Simulation summary

Tl2O (P-3m1); HSE06 with spin-orbit coupling where it matters; average electron effective mass 0.21 m₀
ZnTe (110)/AuGa2 interface; DFT (r2SCAN); interface energy E_int 0.72 J m⁻²
BaMn2NP (Cmcm), at 7.5 GPa; mBEEF (remark: not the ground state); electronic density of states near the Fermi level (within about 0.2 eV) 0.581 states/eV per atom; electron spin polarization in an energy window around E_F 5.47 %
Y2Hf2Ni3 (R-3m); DFT (r2SCAN); electronic density of states near the Fermi level (within about 0.2 eV) 0.650 states/eV per atom
Zr3CNS (P-3m1); DFT (r2SCAN); V_zz at the C nucleus 0.71 ×10²¹ V/m²; EFG asymmetry parameter η at the C site 0.00; V_zz at the N nucleus -0.45 ×10²¹ V/m²; EFG asymmetry parameter η at the N site 0.00; abs(C_Q) for N 0.220 MHz; highest N NQR frequency 0.165 MHz
CdZn3Se4 (P-43m); G0W0 with spin-orbit coupling; calculated VBM–CBM gap 2.3 eV; vs measured: CdZn3Se4 (alloy, F-43m): band gap 2.46 eV (film, 15 K, photoluminescence)
GeC6P2H18Cl4 (P21/c); DFT (r2SCAN); ion-clamped dielectric constant (r²SCAN) 2.96
Mg2TeS (110) surface (I-42d), outermost layer Mg, subsurface TeS, from the bulk band edges; r²SCAN+rVV10; surface ionization potential 6.1 eV
Sr4Sb2O9 (P21/c); r²SCAN shifted to the HSE06 gap; refractive index in the long-wavelength limit 1.88; ion-clamped dielectric constant 3.53; refractive index n (λ = 589 nm) 1.91; static electronic birefringence 0.013; birefringence at 589 nm 0.015; Abbe no. 36
CoNbO4 (C2/m), Co_i; r²SCAN with HSE06 band edges (remark: further charges may be stable); number of unpaired electrons per defect of charge +2 3; number of unpaired electrons per defect of charge +1 4
MnRh2Sn (I4/mmm); revTPSS; net spin moment 0.0 μB per atom; vs measured: MnRh2Sn (Heusler, Fm-3m): saturation moment per atom 0.775 μB (5 K)
RuSi (F-43m); HSE06+D3; net spin moment 0.0 μB per atom
BaLa2ZnO5 (I4/mcm), K_Ba; r²SCAN with HSE06 band edges; 0–0 transition energy for electron capture starting from charge state 0 4.16 eV; lattice reorganization energy λ (e⁻ capture, initial q = 0) 0.91 eV; average vibrational quantum for electron capture by a centre of charge 0 39 meV; lower bound on the electron–phonon coupling strength (Huang–Rhys S) for electron capture at defect charge 0 23.1; classical electron capture barrier for charge state 0 2.91 eV; E_em (radiative e⁻ capture, initial charge 0) 3.25 eV
SrMgAsH (P3m1); DFT (PBEsol) (remark: doubtful: it relaxed to a cell whose proportions differ from the given one's by over 8%); calculated lowest direct bandgap 1.815 eV
BiCm3Ru4O14 (C2); DFT (r2SCAN); nearest-neighbour bond length d(Ru–O) 1.98 Å; nearest-neighbour bond length d(Bi–O) 2.24 Å; Cm–O nearest-neighbor distance 2.24 Å
3R-NbS2 (R3m), -1% biaxial strain in the (0001) plane; DFT (r2SCAN); electronic density of states near the Fermi level (within about 0.2 eV) 0.880 states/eV per atom; Fermi velocity averaged over the Fermi surface 2.298 10⁵ m/s
ZnH2 (P42/mnm); DFT (r2SCAN); calculated VBM–CBM gap 1.5 eV
BiAuCl6 (P-1), (101) surface, ending in Cl over Cl and 4 Cl, from the bulk band edges; hybrid DFT (HSE06); surface electron affinity (EA) 6.0 eV
orthorhombic Cu2ZnSiS4; first-order quasi-harmonic phonons in HSE06 (with r²SCAN's k-mesh correction); V(300 K) from first-order QHA with HSE06 18.56 A^3/atom; fraction of the positive contribution to thermal expansion canceled by modes with negative Grüneisen parameters at 300 K (HSE06) 0.00 %; lattice thermal expansion coefficient (1/a)(da/dT) at 300 K using HSE06 8.7 ×10⁻⁶ K⁻¹; HSE06 α_b at 300 K 14.9 ×10⁻⁶ K⁻¹; thermal expansion coefficient along the c axis at 300 K (HSE06) 9.2 ×10⁻⁶ K⁻¹; lowest principal CTE at 300 K (HSE06) 8.7 ×10⁻⁶ K⁻¹; vs measured: volume 18.26 Å³/atom (296 K, diffraction)
LaAg8Te6 (R-3); r²SCAN+rVV10; V_zz at the La nucleus 0.43 ×10²¹ V/m²; EFG asymmetry parameter η at the La site 0.00; abs(C_Q) for La 2.12 MHz; highest La NQR frequency 0.455 MHz; V_zz at the Te nucleus -18.6 ×10²¹ V/m²; EFG asymmetry parameter η at the Te site 0.70
Ca2CdSbBi (Cmc21), neutral Cd vacancy, 30-atom cell, from the pure elements; r²SCAN+D3(BJ)-ATM (remark: doubtful: it includes the strain energy of another functional's geometry); formation energy E_f 1.6 eV
La6OsI10 (P-1); r²SCAN+rVV10; energy above the ground-state hull 0.0 meV/atom; cohesive energy 4.37 eV per atom; mass per unit volume 5.36 g/cm³; formation energy with SOC -1.501 eV per atom
SrNa6F8 (R-3); DFT (LDA) (remark: doubtful: it includes the strain energy of another functional's geometry); formation enthalpy -3.0 eV per atom
La2BiCuS5 (Pnma); DFT (r2SCAN); average net Bader charge per La atom 1.92 e; average net Bader charge per Bi atom 1.37 e; average net Bader charge per Cu atom 0.48 e; average net Bader charge per S atom -1.14 e